Computed values

In₂Sr₃As₄ (space group C2/m) by DFT-PBEsol => lattice constant a 14.45 Å, lattice parameter b 4.337 Å, c-axis lattice parameter 10.86 Å, volumetric mass density 4.975 g/cm³, average nearest-neighbor distance 2.762 Å, lattice parameter β (conventional cell) 129.0 deg
Pd₂Ti (space group I4/mmm), -2% [001] uniaxial strain by DFT (r2SCAN) => lattice constant a 3.271 Å, c-axis lattice parameter 8.494 Å, volumetric mass density 9.527 g/cm³, average nearest-neighbor distance 2.677 Å, min. Pd–1NN distance 2.677 Å, distance from Pd to its farthest first-shell neighbor 3.271 Å; vs experiment: unstrained Pd2Ti (MoSi2 type, I4/mmm): a = 3.24, c = 8.48 Å
NaAsS₂ (space group P2₁/c) by HSE06+D3 => lattice constant a 5.696 Å, lattice parameter b 10.990 Å, c-axis lattice parameter 5.459 Å, interaxial angle β 93.75 deg
rhenium(III) chloride (ReCl₃) (space group R3̄m) by DFT-PBE (remark: it relaxed far from the starting structure) => lattice constant a 10.340 Å, c-axis lattice parameter 24.731 Å; vs experiment: a = 10.27, c = 20.37 Å
rhombohedral bismuth(III) telluride (space group R3̄m), +0.8% [0001] uniaxial strain by HSE06+D3 => lattice constant a 4.373 Å, c-axis lattice parameter 31.42 Å, volumetric mass density 7.666 g/cm³, average nearest-neighbor distance 3.086 Å, min. Te–1NN distance 3.046 Å, distance from Te to its farthest first-shell neighbor 3.245 Å; vs experiment: unstrained Bi2Te3 (R-3m): density 7.73 g/cm³ (298 K); unstrained Bi2Te3 (tetradymite, R-3m): a = 4.38, c = 30.45 Å (298 K)
tungsten phosphide (WP) (space group P6̄m2) by DFT (r2SCAN) => lattice constant a 3.236 Å, c-axis lattice parameter 3.193 Å, volumetric mass density 12.32 g/cm³, average nearest-neighbor distance 2.457 Å, average bond length from P to its 6 closest atoms 2.457 Å; vs experiment: WP (MnP type, Pnma): density 12.06 g/cm³ (direct density measurement)
Ga₂InP₃ (space group Cmc2₁), (100) biaxial strain, ε = -1.2% by DFT (r2SCAN) => lattice constant a 3.969 Å, lattice parameter b 20.32 Å, c-axis lattice parameter 6.430 Å, volumetric mass density 4.448 g/cm³, average nearest-neighbor distance 2.373 Å, min. P–1NN distance 2.336 Å
SnSi3O8 (space group Immm), -1.5% uniaxial strain along [100] by DFT (r2SCAN) => lattice constant a 5.561 Å, lattice parameter b 6.075 Å, c-axis lattice parameter 6.272 Å, volumetric mass density 5.188 g/cm³, average nearest-neighbor distance 1.787 Å, min. Si–1NN distance 1.746 Å
Zn₃Cd₄S₅Te₂ (space group R3m) by DFT (r2SCAN) => lattice constant a 4.119 Å, c-axis lattice parameter 72.32 Å, volumetric mass density 4.976 g/cm³, average nearest-neighbor distance 2.483 Å, min. Cd–1NN distance 2.507 Å, distance from Cd to its farthest first-shell neighbor 2.803 Å
SnInSb (space group P3m1) by DFT (r2SCAN) => lattice constant a 4.337 Å, c-axis lattice parameter 5.441 Å, volumetric mass density 6.657 g/cm³, average nearest-neighbor distance 3.023 Å, min. Sn–1NN distance 2.979 Å, distance from Sn to its farthest first-shell neighbor 3.194 Å
MnP-type IrSi (space group Pnma), +1.5% uniaxial strain along [010] by DFT (r2SCAN) => lattice constant a 5.526 Å, lattice parameter b 3.318 Å, c-axis lattice parameter 6.223 Å, volumetric mass density 12.82 g/cm³, average nearest-neighbor distance 2.409 Å, min. Ir–1NN distance 2.409 Å; vs experiment: IrSi (Pnma): a = 5.558, b = 3.211, c = 6.273 Å (diffraction, on the paper's own axes); unstrained IrSi (MnP type, Pnma): density 13.067 g/cm³ (X-ray density)
Mo₅W₄ (space group I4/mmm), vanadium substitutional on W, with 8.33% vanadium by DFT (r2SCAN) => lattice constant a 9.456 Å, c-axis lattice parameter 3.150 Å, mean dopant–neighbour distance over the 8 closest atoms 2.717 Å, volume change per atom -0.689 %
AgPtRu₂ (space group R3m) by DFT (r2SCAN) => lattice constant a 2.735 Å, c-axis lattice parameter 27.56 Å, volumetric mass density 14.10 g/cm³, average nearest-neighbor distance 2.635 Å, closest atom–atom distance 2.536 Å
Nb2C (space group P-3m1), -2.4% uniaxial strain along [0001] by DFT (r2SCAN) => lattice constant a 3.150 Å, c-axis lattice parameter 4.863 Å, volumetric mass density 7.860 g/cm³, average nearest-neighbor distance 2.192 Å, min. C–1NN distance 2.192 Å, distance from C to its farthest first-shell neighbor 2.192 Å; vs experiment: unstrained Nb2C (Mo2C type, P-3m1): a = 3.122, c = 4.964 Å, density 7.85 g/cm³ (x-ray)
SnH₂F₂ (space group C2/c), under an applied pressure of 1 GPa by r²SCAN+D3(BJ) (remark: doubtful) => lattice constant a 8.069 Å, lattice parameter b 4.267 Å, volumetric mass density 4.613 g/cm³, average nearest-neighbor distance 1.846 Å, min. F–1NN distance 2.115 Å, distance from F to its farthest first-shell neighbor 2.115 Å
NS2 (space group P42nm) by r²SCAN+D3(BJ) => lattice constant a 11.14 Å, c-axis lattice parameter 3.748 Å, volumetric mass density 2.233 g/cm³, average nearest-neighbor distance 1.675 Å, min. N–1NN distance 1.563 Å, distance from N to its farthest first-shell neighbor 1.648 Å; vs experiment: a = 11.25, c = 3.836 Å (single crystal, single-crystal X-ray diffraction); NS2 (phase not stated): density 2.21 g/cm³
rock-salt magnesium sulphide by revPBE+D3 => lattice constant a 5.122 Å; vs experiment: a = 5.19 Å (NaCl, 298 K)
Zr₃PtS₆Se₂ (space group R3̄m), +1.6% [0001] uniaxial strain by hybrid DFT (HSE06) => lattice constant a 7.475 Å, c-axis lattice parameter 17.52 Å, volumetric mass density 4.813 g/cm³, average nearest-neighbor distance 2.504 Å, min. Se–1NN distance 2.679 Å, distance from Se to its farthest first-shell neighbor 2.679 Å
Co₂FeB (space group Pnma), (100) biaxial strain, ε = -0.5% by DFT-PBEsol => lattice constant a 5.236 Å, lattice parameter b 6.453 Å, c-axis lattice parameter 4.326 Å, volumetric mass density 8.386 g/cm³, average nearest-neighbor distance 2.037 Å, min. Co–1NN distance 2.019 Å
insoluble anhydrite (calcium sulphate) by DFT (r2SCAN) => lattice constant a 7.006 Å, lattice parameter b 6.204 Å, c-axis lattice parameter 7.011 Å, volumetric mass density 2.967 g/cm³, average nearest-neighbor distance 1.624 Å, min. S–1NN distance 1.479 Å; vs experiment: a = 6.996, b = 6.238, c = 6.991 Å (diffraction, on the paper's own axes), density 2.963 g/cm³ (anhydrite, 299 K)
RhNiF₆ (space group R3̄) by hybrid DFT (HSE06) => lattice constant a 5.067 Å, c-axis lattice parameter 13.51 Å
ordered SrIn₁.₅Ga₀.₅O₄ (space group R3̄m) by hybrid DFT (HSE06) => lattice constant a 6.654 Å, c-axis lattice parameter 15.75 Å, volumetric mass density 5.917 g/cm³, average nearest-neighbor distance 2.134 Å
CuCo₃LaC (space group P6/mmm), P_{C} defect, 1 in every 6 substituted by DFT (r2SCAN) => lattice constant a 5.152 Å, c-axis lattice parameter 6.716 Å, mean dopant–neighbour distance over the 6 closest atoms 2.110 Å, volume change per atom 2.703 %
C₁₈H₁₀Cl₂N₂O₄ (space group P2₁/c), under an applied pressure of 3 GPa by r²SCAN+D3(BJ) => lattice constant a 12.01 Å, lattice parameter b 3.391 Å, c-axis lattice parameter 17.30 Å, volumetric mass density 2.029 g/cm³, average nearest-neighbor distance 1.198 Å, min. N–1NN distance 1.084 Å